## Sr2EuCu2GaO7 in Ima2
r2SCAN results
K/G: 2.01
longitudinal sound velocity v_L: 5.79 km/s
transverse wave speed c_T: 3.17 km/s
mean sound speed: 3.53 km/s
θ_Debye: 446 K
κ_L,min: 1.2 W/m·K

## HoFe2Ge2 in I4/mmm
r2SCAN results
remark: metallic, and in good metals electrons carry most of the heat
K/G: 2.01
longitudinal sound velocity v_L: 4.76 km/s
transverse wave speed c_T: 2.60 km/s
mean sound speed: 2.90 km/s
θ_Debye: 339 K
κ_L,min: 0.86 W/m·K

## PbScInBr6 in P312
r2SCAN+rVV10 results
K/G: 4.28
longitudinal sound velocity v_L: 2.36 km/s
transverse wave speed c_T: 1.00 km/s
mean sound speed: 1.13 km/s
θ_Debye: 103 K
κ_L,min: 0.23 W/m·K

## YZrSi in P4/nmm
r2SCAN results
remark: metallic, and in good metals electrons carry most of the heat
K/G: 1.86
longitudinal sound velocity v_L: 5.46 km/s
transverse wave speed c_T: 3.06 km/s
mean sound speed: 3.40 km/s
θ_Debye: 357 K
κ_L,min: 0.80 W/m·K

## Ca3AuAl3Ge2 in P-62m
r2SCAN results
remark: metallic, and in good metals electrons carry most of the heat
K/G: 1.21
longitudinal sound velocity v_L: 5.48 km/s
transverse wave speed c_T: 3.44 km/s
mean sound speed: 3.78 km/s
θ_Debye: 411 K
κ_L,min: 0.91 W/m·K

## TiTa2Ir3 in Cmmm
r2SCAN results
remark: metallic, and in good metals electrons carry most of the heat
K/G: 2.70
longitudinal sound velocity v_L: 4.87 km/s
transverse wave speed c_T: 2.43 km/s
mean sound speed: 2.72 km/s
θ_Debye: 325 K
κ_L,min: 0.87 W/m·K

## Mg2TeSe in R3m
r2SCAN+rVV10 results
K/G: 2.90
longitudinal sound velocity v_L: 4.21 km/s
transverse wave speed c_T: 2.05 km/s
mean sound speed: 2.30 km/s
θ_Debye: 221 K
κ_L,min: 0.48 W/m·K

## HfVZn4 in F-43m
r2SCAN results
remark: metallic, and in good metals electrons carry most of the heat
K/G: 1.60
longitudinal sound velocity v_L: 4.95 km/s
transverse wave speed c_T: 2.89 km/s
mean sound speed: 3.21 km/s
θ_Debye: 387 K
κ_L,min: 0.98 W/m·K

## La3MgPt in C2/m
r2SCAN results
remark: metallic, and in good metals electrons carry most of the heat
K/G: 4.23
longitudinal sound velocity v_L: 2.60 km/s
transverse wave speed c_T: 1.10 km/s
mean sound speed: 1.25 km/s
θ_Debye: 119 K
κ_L,min: 0.27 W/m·K

## KAu(N3)4 in C2/c
r2SCAN results
K/G: 2.93
longitudinal sound velocity v_L: 2.66 km/s
transverse wave speed c_T: 1.29 km/s
mean sound speed: 1.45 km/s
θ_Debye: 173 K
κ_L,min: 0.47 W/m·K

## monazite NdPO4
r2SCAN results
K/G: 2.03
longitudinal sound velocity v_L: 6.23 km/s
transverse wave speed c_T: 3.40 km/s
mean sound speed: 3.79 km/s
θ_Debye: 489 K
κ_L,min: 1.4 W/m·K

## Zr4AlAs in P4/mcc
r2SCAN results
remark: metallic, and in good metals electrons carry most of the heat
K/G: 1.53
longitudinal sound velocity v_L: 5.88 km/s
transverse wave speed c_T: 3.47 km/s
mean sound speed: 3.85 km/s
θ_Debye: 420 K
κ_L,min: 0.96 W/m·K

## Sr2Zn2Sb3 in C2/m
r2SCAN+rVV10 results
K/G: 1.65
longitudinal sound velocity v_L: 3.81 km/s
transverse wave speed c_T: 2.21 km/s
mean sound speed: 2.45 km/s
θ_Debye: 239 K
κ_L,min: 0.49 W/m·K

## CrPd5As in P4/mmm
r2SCAN results
remark: metallic, and in good metals electrons carry most of the heat
K/G: 2.73
longitudinal sound velocity v_L: 4.87 km/s
transverse wave speed c_T: 2.42 km/s
mean sound speed: 2.71 km/s
θ_Debye: 323 K
κ_L,min: 0.87 W/m·K

## layered LiFeO2 in R-3m
r2SCAN+U results
K/G: 1.65
longitudinal sound velocity v_L: 7.42 km/s
transverse wave speed c_T: 4.29 km/s
mean sound speed: 4.76 km/s
θ_Debye: 678 K
κ_L,min: 2.0 W/m·K
experiment: LiFeO2 (alloy, Fm-3m): Debye temperature = 592 K (calorimetric, T³ term of low-temperature heat capacity)

## RuRh3In4 in P4/mmm
r2SCAN results
remark: metallic, and in good metals electrons carry most of the heat
K/G: 2.27
longitudinal sound velocity v_L: 5.02 km/s
transverse wave speed c_T: 2.64 km/s
mean sound speed: 2.96 km/s
θ_Debye: 346 K
κ_L,min: 0.89 W/m·K

## NdPtSn in Pnma
r2SCAN results
remark: metallic, and in good metals electrons carry most of the heat
K/G: 2.40
longitudinal sound velocity v_L: 3.94 km/s
transverse wave speed c_T: 2.04 km/s
mean sound speed: 2.28 km/s
θ_Debye: 238 K
κ_L,min: 0.55 W/m·K

## Sr2CaSnS4 in P2/m
r2SCAN+rVV10 results
K/G: 1.68
longitudinal sound velocity v_L: 5.27 km/s
transverse wave speed c_T: 3.04 km/s
mean sound speed: 3.37 km/s
θ_Debye: 341 K
κ_L,min: 0.73 W/m·K

## Sc4ZnGa3 in R-3m
r2SCAN results
remark: metallic, and in good metals electrons carry most of the heat
K/G: 1.89
longitudinal sound velocity v_L: 5.32 km/s
transverse wave speed c_T: 2.96 km/s
mean sound speed: 3.30 km/s
θ_Debye: 371 K
κ_L,min: 0.89 W/m·K

## Ni2Co3S8 in P6_3mc
r2SCAN results
remark: metallic, and in good metals electrons carry most of the heat
K/G: 2.21
longitudinal sound velocity v_L: 6.05 km/s
transverse wave speed c_T: 3.21 km/s
mean sound speed: 3.59 km/s
θ_Debye: 434 K
κ_L,min: 1.1 W/m·K

## Ba2Mg6Sn3 in P-62m
r2SCAN results
remark: metallic, and in good metals electrons carry most of the heat
K/G: 1.37
longitudinal sound velocity v_L: 4.29 km/s
transverse wave speed c_T: 2.61 km/s
mean sound speed: 2.88 km/s
θ_Debye: 277 K
κ_L,min: 0.55 W/m·K

## MnPd5Bi in P4/mmm
r2SCAN results
remark: metallic, and in good metals electrons carry most of the heat
K/G: 2.90
longitudinal sound velocity v_L: 4.25 km/s
transverse wave speed c_T: 2.07 km/s
mean sound speed: 2.32 km/s
θ_Debye: 267 K
κ_L,min: 0.70 W/m·K

## Li6NBr3 in P2_1/c
r2SCAN results
K/G: 2.03
longitudinal sound velocity v_L: 3.93 km/s
transverse wave speed c_T: 2.14 km/s
mean sound speed: 2.39 km/s
θ_Debye: 273 K
κ_L,min: 0.67 W/m·K

## V4MoCr5 in P4/mmm
r2SCAN results
remark: metallic, and in good metals electrons carry most of the heat
K/G: 2.16
longitudinal sound velocity v_L: 5.76 km/s
transverse wave speed c_T: 3.08 km/s
mean sound speed: 3.44 km/s
θ_Debye: 437 K
κ_L,min: 1.2 W/m·K

## Ca8Y in I4/mmm
r2SCAN results
remark: metallic, and in good metals electrons carry most of the heat
K/G: 2.22
longitudinal sound velocity v_L: 4.19 km/s
transverse wave speed c_T: 2.22 km/s
mean sound speed: 2.48 km/s
θ_Debye: 213 K
κ_L,min: 0.40 W/m·K

## Sr2IrO3 in Immm
r2SCAN results
remark: metallic, and in good metals electrons carry most of the heat
K/G: 1.78
longitudinal sound velocity v_L: 5.28 km/s
transverse wave speed c_T: 3.00 km/s
mean sound speed: 3.33 km/s
θ_Debye: 401 K
κ_L,min: 1.0 W/m·K

## ErAl in Pbcm
r2SCAN results
remark: metallic, and in good metals electrons carry most of the heat
K/G: 1.44
longitudinal sound velocity v_L: 4.38 km/s
transverse wave speed c_T: 2.63 km/s
mean sound speed: 2.91 km/s
θ_Debye: 307 K
κ_L,min: 0.67 W/m·K

## MgNbMn4 in F-43m
r2SCAN results
remark: metallic, and in good metals electrons carry most of the heat
K/G: 0.85
longitudinal sound velocity v_L: 5.00 km/s
transverse wave speed c_T: 3.38 km/s
mean sound speed: 3.69 km/s
θ_Debye: 450 K
κ_L,min: 1.1 W/m·K

## Zr2TaMo3 in R-3m
r2SCAN results
remark: metallic, and in good metals electrons carry most of the heat
K/G: 2.91
longitudinal sound velocity v_L: 5.32 km/s
transverse wave speed c_T: 2.58 km/s
mean sound speed: 2.90 km/s
θ_Debye: 326 K
κ_L,min: 0.83 W/m·K

## ZnInAlO4 in Cmcm
r2SCAN results
K/G: 2.52
longitudinal sound velocity v_L: 6.93 km/s
transverse wave speed c_T: 3.53 km/s
mean sound speed: 3.96 km/s
θ_Debye: 522 K
κ_L,min: 1.5 W/m·K

## La3Ga4Sn2 in C2/m
r2SCAN results
remark: metallic, and in good metals electrons carry most of the heat
K/G: 1.36
longitudinal sound velocity v_L: 4.37 km/s
transverse wave speed c_T: 2.67 km/s
mean sound speed: 2.94 km/s
θ_Debye: 296 K
κ_L,min: 0.62 W/m·K

## TaPd4Au4 in I4/mmm
r2SCAN results
remark: metallic, and in good metals electrons carry most of the heat
K/G: 3.34
longitudinal sound velocity v_L: 3.95 km/s
transverse wave speed c_T: 1.83 km/s
mean sound speed: 2.06 km/s
θ_Debye: 242 K
κ_L,min: 0.66 W/m·K